Computed values

LaBiO4 (C2/c) by HSE06 hybrid DFT -> calculated band gap 2.45 eV
U3Cs2S8 (C2/m) by r2SCAN+rVV10 -> mean Bader basin volume (Cs) 39.2 Å³, mean Bader basin volume (U) 19.1 Å³, mean Bader basin volume (S) 34.3 Å³
cubic perovskite strontium titanate by evGW@r2SCAN -> calculated band gap 4.30 eV; vs measured: band gap 3.22 eV
Ir2PdO6 (111) (P42/mnm) by r2SCAN meta-GGA -> surface energy 1.60 J/m2
CdTi2 (I4/mmm) by BEEF-vdW (remark: without LO-TO splitting) -> top optical phonon 266 cm-1
Ag3Cl2F3 (Cm) by r2SCAN meta-GGA -> net moment 0.05 μB/atom
hexagonal GaYO3 (P63cm), electrons by r2SCAN+SOC -> Seebeck coefficient at 900 K (doping 1e+18 per cm³) -523 μV/K, Seebeck coefficient at 900 K (doping 1e+19 per cm³) -327 μV/K, Seebeck coefficient at 900 K (doping 1e+20 per cm³) -150 μV/K
a-AlHfOx (Al:Hf = 88:12) by r2SCAN+rVV10 (remark: a learned potential made the glass) -> mean Born charge (Al) 2.81 e, mean Born charge (Hf) 4.46 e, mean Born charge (O) -1.93 e
Al5NiTi (R3m), Zr substituting for Ti, 1 out of 4 by DFT-LDA (remark: doubtful: it includes the strain energy of another functional's geometry) -> substitution energy 0.20 eV
AgSc3N (Imma) by r2SCAN meta-GGA -> colour CIELAB (L*) 70, colour CIELAB (a*) -2, colour CIELAB (b*) 3, colour CIELAB (C*) 4
CuCe2LiO2Te2 (P-4m2) by r2SCAN meta-GGA -> electrons per atom (filled shells, Ce 5d) 1.3, band centre from the valence band top (filled shells, Ce 5d) -4.77 eV, electrons per atom (filled shells, Ce 4f) 1.2, band centre from the valence band top (filled shells, Ce 4f) -0.44 eV, electrons per atom (filled shells, Cu 3d) 9.9, band centre from the valence band top (filled shells, Cu 3d) -2.74 eV
Cu(001) on TaN-ended Ta2N(11−21) (ε-Fe2N structure) by r2SCAN+rVV10 -> work of separation 3.34 J/m², work of adhesion (at most twice the metal's surface energy) 3.34 J/m², contact angle 49.2 degrees, spacing 2.09 Å
Mo2NbHfN4 (P2/m) by PET-MAD-S 1.6 (machine-learned potential) -> lowest optical phonon at the zone centre (negative if imaginary) -185.8 cm⁻¹
Ru2Gd5O12 (100) (C2/m), terminated by 2 Gd over 2 O by r2SCAN meta-GGA -> moment within spheres of topmost atoms (Gd) 6.79 μB, moment within spheres of topmost atoms (Ru) 1.26 μB
NiSbTe (Pmn21) by r2SCAN+SOC -> volume 22.1 Å³/atom
GaSb/AlSb grown on InAs(001) by HSE06+SOC -> electron barrier from the first layer into the second 0.361 eV, hole barrier from the first layer into the second 0.449 eV, calculated first layer's gap 0.610 eV, calculated second layer's gap 1.42 eV; vs measured: the interface of GaSb with AlSb: conduction band offset 0.5 eV (in size, superlattice, photoemission), valence band offset 0.4 eV (GaSb's edge is the higher, 300 K)
Ir2Ni (Immm) by r2SCAN meta-GGA -> net moment 0.00 μB/atom
CrBaCl4 (C2/m) by r2SCAN+U+rVV10 shifted to the HSE06 gap -> refractive index at long wavelengths 1.71, electronic permittivity 2.92, refractive index at 589 nm 1.73, birefringence at long wavelengths 0.084, birefringence at 589 nm 0.091, Abbe number 45
Cu5Zr3 (Cmcm) by r2SCAN meta-GGA -> energy of formation -0.10 eV/atom
TiPdAu (I4mm), (110) surface, 9.4 Å film by GGA-PBEsol -> surface energy 1.66 J/m2
Sn2Cu2Li3Na (P-4m2), pH: 7 by a Pourbaix diagram (r2SCAN, with tabulated energies of ions and oxides) -> driving force to decompose in water at pH 7 and 1.23 V 3.50 eV per atom, share of its atoms other than O and H that dissolve or leave as gas at pH 7 and 1.23 V 50 %, volume of the solids with oxygen that it turns into at pH 7 and 1.23 V, over its own 0.9
vanadium pentoxide (Cmcm), Mo substituting for vanadium by r2SCAN+rVV10 with HSE06 band edges -> zero phonon line (hole capture at charge 0) 2.79 eV, relaxation energy (hole capture at charge 0) 0.33 eV, mean phonon energy (hole capture at charge 0) 84 meV, lower bound on the Huang Rhys factor (hole capture at charge 0) 3.9, classical barrier to nonradiative capture (hole capture at charge 0) 4.62 eV, emission peak if radiative (hole capture at charge 0) 2.47 eV
Ta2O3 (P4/m) by r2SCAN meta-GGA -> volume 12.1 Å³/atom
CdCu2SiS4 (I-42m) by r2SCAN+SOC -> undoped Seebeck coefficient (900 K) -550 μV/K
6H-NiTlF3 by r2SCAN+U and HSE06 -> electronic permittivity 3.14, ionic permittivity 11.4, refractive index 1.77, birefringence 0.004, reflectance below the gap 0.078, electronic polarisability 7.05 Å³ per formula unit
RuMo4Si3 (I4/mcm) by r2SCAN meta-GGA -> calculated band gap 0.00 eV
Zr2InBa3O9 (P-3m1) by r2SCAN meta-GGA -> electrons per atom (filled shells, Ba 5p) 5.9, band centre from the Fermi level (filled shells, Ba 5p) -10.53 eV, electrons per atom (filled shells, In 5s) 0.5, band centre from the Fermi level (filled shells, In 5s) -4.73 eV, electrons per atom (filled shells, In 5p) 0.7, band centre from the Fermi level (filled shells, In 5p) -2.85 eV
CsGeTeS2 (P1), at the lattice parameters of CsSnTeS2 by r2SCAN meta-GGA -> lowest optical phonon at the zone centre (negative if imaginary) 12.96 cm⁻¹, mean electronic relative permittivity 4.848, long-wavelength refractive index (mean over directions) 2.202
Na2PbTcF8 (P2/m) by r2SCAN meta-GGA -> energy above hull 75 meV/atom, cohesive energy 4.18 eV/atom, density 4.79 g/cm³, formation energy with spin-orbit coupling -2.630 eV/atom
HgAg2SiSeS3 (Cm) by r2SCAN meta-GGA -> electronic permittivity 7.26, ionic permittivity 6.54, refractive index 2.69, birefringence 0.175, reflectance below the gap 0.210, electronic polarisability 29.9 Å³ per formula unit
C8H6ClNO3 (P43) by r2SCAN+rVV10 -> volume 10.7 Å³/atom
BeRhKH6 (P312) by r2SCAN shifted to the HSE06 gap -> refractive index at long wavelengths 1.97, electronic permittivity 3.87, refractive index at 589 nm 2.03, birefringence at long wavelengths 0.227, birefringence at 589 nm 0.269, Abbe number 21